Simulation summary

Crystal	Space group	System	Theory	Remark	Result	measured
KHoSiS4	P21, monoclinic	-	r²SCAN	-	⟨q_Bader⟩(K) 0.86 e; ⟨q_Bader⟩(Ho) 2.00 e; ⟨q_Bader⟩(Si) 2.72 e; ⟨q_Bader⟩(S) -1.39 e	-
Fe2C	Pnnm	-	GGA-PBEsol	-	mass per unit volume 7.561 g/cm^3; average nearest-neighbor distance 1.891 Å; a-axis lattice constant 4.242 Å; cell length b 4.599 Å; c 2.785 Å; average distance from Fe to its 3 nearest neighbors 1.898 Å	Fe2C (Pnnm): a = 4.318 Å (nanostructure, quoted experiment, on the paper's own axes); Fe2C (phase not stated): density = 7.16 g/cm³ (X-ray density)
Ge2Bi2Se5	Cm, monoclinic	(010) surface plane, 11.5 Å film	HSE	doubtful: it includes the strain energy of another functional's geometry	surface energy γ 0.07 J m⁻²	-
CuAl2AsSe2	I-4m2	-	PET-OMat-S (machine-learned potential)	-	shear modulus (VRH average) 31.86 GPa; VRH Young's modulus 82.17 GPa; second-order elastic constant C11 116.6 GPa; second-order elastic constant C12 29.57 GPa; second-order elastic constant C13 50.59 GPa; second-order elastic constant C33 91.38 GPa	-
CsHTe3	P21, monoclinic	-	r2SCAN+SOC	doubtful	CBM effective mass 0.56 m₀	-
rubidium chloride	R3m, rhombohedral	-	r2SCAN+D3(BJ)-ATM	-	mean atomic volume 35.4 Å3/atom	RbCl (Fm-3m): volume = 35.60 Å³/atom (diffraction)
SrPt4Si4	I422, tetragonal	-	r²SCAN	-	plasma frequency 2.50 eV; Fermi-surface rms average of vF 5.63 ×10⁵ m/s; bulk resistivity × electron mean free path 46.4 ×10⁻¹⁶ Ω m²; lowest plasma frequency ωp 2.35 eV; largest principal value of ωp 2.57 eV; resistivity × MFP along the best axis 44.5 ×10⁻¹⁶ Ω m²	-
La6CN2	P-1, triclinic	-	r²SCAN	-	calculated band gap 0.00 eV	-
MgSnF4	P-1, triclinic	electrons as charge carriers	r2SCAN+SOC	-	max. power factor/τ (T = 300 K) 25 ×10¹⁰ W/(m K² s); max. power factor/τ (T = 600 K) 48 ×10¹⁰ W/(m K² s); max. power factor/τ (T = 900 K) 59 ×10¹⁰ W/(m K² s)	-
WNb2O6	C222, orthorhombic	-	r²SCAN	doubtful: it includes the strain energy of another functional's geometry	ΔHf -2.13 eV/atom	-
SnTaNbO6	Cm	-	r²SCAN	has imaginary modes; without LO-TO splitting	top zone-centre optical mode 850 cm^-1	-
hexagonal CdSe (0001)A/rhombohedral NiTiO3 (0001)	-	-	r2SCAN+rVV10	-	ideal work of separation (W_sep) 0.866 J m⁻²; shortest interfacial contact distance 2.33 Å; interface dipole potential step ΔV 0.249 eV	-
Ir2Si	Pnma, orthorhombic	-	LDA	-	calculated band gap 0.00 eV	-
Sc3GaTe6	Cmc21, orthorhombic	Ga-on-Te antisite, site 4a at 0 0.46 0.8	r2SCAN+rVV10 with HSE06 band edges	further charges may be stable	emission FWHM at room temperature for hole capture in charge state 0 0.33 eV	-
rock-salt silver chloride	-	(110) surface plane, terminated by AgCl over AgCl, from the bulk band edges	r²SCAN	-	conduction band minimum below the vacuum level 5.00 eV	AgCl (Fm-3m): surface electron affinity = 3 eV
CaIn2As2O7	R32	-	r²SCAN	-	electron DOS mass mde 0.97 m₀; effective density of states in the conduction band at room temperature 2.4e+19 cm⁻³; energy offset of the second conduction band from the first 0.97 eV; hole effective mass mh* 3.3 m₀; mh* (DOS) 8.6 m₀; valence-band effective DOS at room temperature 6.3e+20 cm⁻³	-